Calculated properties

Calculations on a tetragonal intermetallic RuAl3(111) slab in P42/mnm with r2SCAN+rVV10 yield a work function Φ of 4.4 eV.
With HSE, we obtain for the (101) surface of CaLa2Cu2O6 in I4/mmm (7.4 Å film) a calculated band gap E_g of 0.0 eV.
Calculations on orthorhombic GeO2 (germanium(IV) oxide) in Ima2 (uniaxial [100] strain of +2%) with r2SCAN+SOC yield a volume per atom of 19 Å^3/atom. Experimentally, unstrained GeO2 (P42/mnm) has a volume of 9.22 Å³/atom (diffraction).
Calculations on hexagonal Hf3Zr3MnTe2 (hafnium zirconium manganese telluride) in P-62m with r²SCAN yield a magnitude of the Mn spin magnetic moment with spin-orbit coupling of 2.57 Bohr magnetons and a net spin moment μ_S from a spin-orbit calculation of 2.57 μB per formula unit.
With HSE06 with spin–orbit coupling, we obtain for n-type carriers in orthorhombic MgCd2Se3 (magnesium cadmium selenide) in Imm2 a thermopower at 900 K for a doping level of 1e+18 cm⁻³ of -401 uV/K, a thermopower at 900 K for a doping level of 1e+19 cm⁻³ of -212 uV/K and a thermopower at 900 K for a doping level of 1e+20 cm⁻³ of -74 uV/K.
With r2SCAN with spin–orbit coupling, we obtain for monoclinic Y4N2Se2S in C2/m an intrinsic carrier density at 900 K of 3e+15 per cm³.
Calculations on orthorhombic Ag2HgSeI2 in Cmc21 with r2SCAN+rVV10 yield a calculated band gap E_g of 1.7 eV.
Calculations on a tetragonal AlInAs2(100) [zincblende (110)]/cubic AlSb(100) junction with r2SCAN+rVV10 yield a shortest nearest-neighbour distance across the interface of 2.40 angstrom and an interfacial dipole energy of -0.75 eV.
With HISS+SOC, we obtain for BiTaO4 in I41/a a calculated band gap E_g of 4.5 eV. In experiments on BiTaO4 (P-1), the band gap is 3.06 eV (powder, UV-vis diffuse reflectance).
Calculations on tetragonal intermetallic HfV4Mn5 in P4/mmm with r2SCAN with spin–orbit coupling yield a MCA constant of 5.62 MJ/m³, a magnetocrystalline energy of 0.56 meV per magnetic atom, a magnetic anisotropy field H_K of 47 T, a dimensionless magnetic hardness (κ) of 8.76, a BH_max limit of 18 kJ/m³ and a net spin magnetization of 0.30 T.
With r2SCAN+rVV10, we obtain for a cubic NaF(100)/rhombohedral MoS2(0001) junction an ideal work of separation of 0.253 J/m2, a shortest nearest-neighbour distance across the interface of 3.09 angstrom and an interfacial dipole energy of -0.107 eV.
Calculations on Pb4Zn2Se3Te3 in Cm with GGA-PBEsol yield a calculated direct band gap of 0.429 eV.
Calculations on n-type carriers in monoclinic Ca2Pd(PO4)2 in C2/m with r2SCAN with spin–orbit coupling yield a thermopower at 600 K for a doping level of 1e+18 cm⁻³ of -769 uV/K, a thermopower at 600 K for a doping level of 1e+19 cm⁻³ of -571 uV/K, a thermopower at 600 K for a doping level of 1e+20 cm⁻³ of -372 uV/K and a thermopower at 600 K for a doping level of 1e+21 cm⁻³ of -166 uV/K.
Calculations on tetragonal CsKCd2Cl4Br2 in I4/mmm with r²SCAN yield a volume per atom of 30 Å^3/atom.
With r²SCAN, we obtain for trigonal KMnRuO6 (potassium manganese ruthenium oxide) in P312 a conduction-band density-of-states effective mass of 10 m_e, an electron effective density of states (Nc) at 300 K of 8.5e+20 per cm³, an energy offset of the next same-spin conduction band of 0.00 eV, an effective mass of holes of 48 m_e, a hole density-of-states effective mass of 17 m_e and a N_V (300 K) of 1.8e+21 per cm³.
With HSE, we obtain for orthorhombic K2Ta2O3F6 in Pnma a calculated minimum direct band gap of 5.62 eV, a calculated band gap with SOC of 5.51 eV and a calculated lowest direct bandgap including spin-orbit interaction of 5.51 eV.
With r2SCAN with spin–orbit coupling, we obtain for n-type carriers in monoclinic Hg2ZnTe3 (mercury zinc telluride) in Cc (remark: The undoped crystal's own electrons and holes change the coefficient by 10 μV/K or more up to 10¹⁸ per cm³ at 600 K and up to 10¹⁹ at 900 K, and the second set's often at heavier doping and lower temperature too. Those values hang on the gap, and on giving electrons and holes the same relaxation time. r2SCAN usually makes a gap too narrow. HSE06 gives these bands a gap of 0.38 eV) a peak thermoelectric power factor per relaxation time at 300 K of 0.49 ×10¹⁰ W/(m K² s), a peak thermoelectric power factor per relaxation time at 600 K of 1.7 ×10¹⁰ W/(m K² s) and a peak thermoelectric power factor per relaxation time at 900 K of 3.8 ×10¹⁰ W/(m K² s).
With r²SCAN, we obtain for monoclinic Hg3O2Cl2 in P21/c an energy separation between the two highest valence bands of 0.00 eV.
With r2SCAN+U, we obtain for SrV3O8 in C2/m a pressure coefficient of the band gap dE_g/dP of -13.7 meV/GPa, a calculated volume deformation potential of the band gap a_V of 0.70 eV, a calculated direct band gap deformation potential ∂E_g,dir/∂ln V of 0.64 eV, a d(log moment)/d(log volume) of 0.13 and a bulk modulus of 51.3 GPa.
With PET-OMat-S (machine-learned potential), we obtain for trigonal SrCoAlO6 (strontium cobalt aluminum oxide) in P-31c a single-crystal elastic constant C44 of 41.36 GPa, a Hill-averaged Poisson ratio of 0.363, a v_L (polycrystal) of 5.710 km/s, a transverse elastic wave velocity in the polycrystal of 2.647 km/s and an elastic Debye temperature θ_D of 379.3 K.
Calculations on amorphous Zr79B13Si8 with r²SCAN (remark: a learned potential made the glass) yield a KG electrical resistivity at 300 K of 179 μΩ·cm.
With r2SCAN with spin–orbit coupling, we obtain for tetragonal LiMgVF6 (lithium magnesium vanadium fluoride) in P42nm a net spin magnetization of 0.24 T.
Calculations on Pm-3m HoHg(100) on Aea2 Si2CN4(100) with r2SCAN+rVV10 with HSE06 band edges (remark: this method failed a lab check: a barrier's change between two metals on one substrate; 4f levels left out) yield a barrier height Φ_Bn of 2.18 eV and a barrier height Φ_Bp of 3.58 eV.
Calculations on tetragonal MgCd4Te5 (magnesium cadmium telluride) in I-4m2 (300 K) with r2SCAN+rVV10 yield a lattice contribution to the thermal conductivity of 3.5 W/(m·K), a lattice thermal conductivity κ_l in the absence of isotopic disorder of 3.5 W/(m·K), a phonon thermal conductivity κ_ph in grains of size 100 nm of 1.8 W/(m·K), a lattice thermal diffusivity of 3.0 mm²/s, a constant-volume heat capacity of 1.17 MJ/(m³ K) and a heat-capacity-weighted relative anharmonic linewidth (% of phonon frequency) of 2.1.
Calculations on rhombohedral ZnSn2Te (zinc tin telluride) in R3m with HSE yield a volume per atom of 33 Å^3/atom.
With r²SCAN, we obtain for tetragonal intermetallic Zr2Ni9In in P4/mmm a principal component of the electric field gradient at the zirconium site of 0.96 ×10²¹ V/m², a zirconium electric field gradient (EFG) asymmetry parameter of 0.00, an absolute value of the nuclear quadrupole coupling constant of zirconium of 4.10 MHz, a highest nuclear quadrupole resonance frequency of zirconium of 1.23 MHz, a principal component of the electric field gradient at the indium site of -0.15 ×10²¹ V/m² and an indium electric field gradient (EFG) asymmetry parameter of 0.00.
Calculations on orthorhombic intermetallic NiIn2 in Fddd with r²SCAN yield a worst-axis resistivity scaling figure of merit ρ_0 × λ of 20.1 ×10⁻¹⁶ Ω m².
Calculations on Pd(001) on HfO2(100) (polar orthorhombic hafnia structure) with r2SCAN+rVV10 (remark: this method failed a lab check: a work of adhesion's change between two substrates) yield an ideal work of separation of 1.38 J/m2, a work of adhesion (limited to the metal's work of cohesion) of 1.38 J/m2 and an angle of contact of 110 °.
With r2SCAN+U, we obtain for monoclinic Sr2La2Cr3MoO12 in C2/m a net spin moment of 0.1 μB/atom.
Calculations on a cubic intermetallic TaW3(331) slab in Fm-3m with r²SCAN yield a work function Φ of 4.4 eV.
Calculations on a rhombohedral GeSb2Te4(0001)/cubic GeTe(111) junction with r2SCAN+rVV10 yield an ideal work of separation of 0.49 J/m2 and a shortest nearest-neighbour distance across the interface of 3.13 angstrom.
With r2SCAN+rVV10, we obtain for tetragonal Cs2CuCl7 (cesium copper chloride) in I4/mmm a Pugh's ratio B/G of 2.04, a longitudinal speed of sound of 3.02 km/s, a S-wave velocity V_S of 1.64 km/s, a Debye-averaged speed of sound of 1.83 km/s, a θ_Debye of 179 K and a minimum lattice contribution to the thermal conductivity of 0.38 W/(m·K).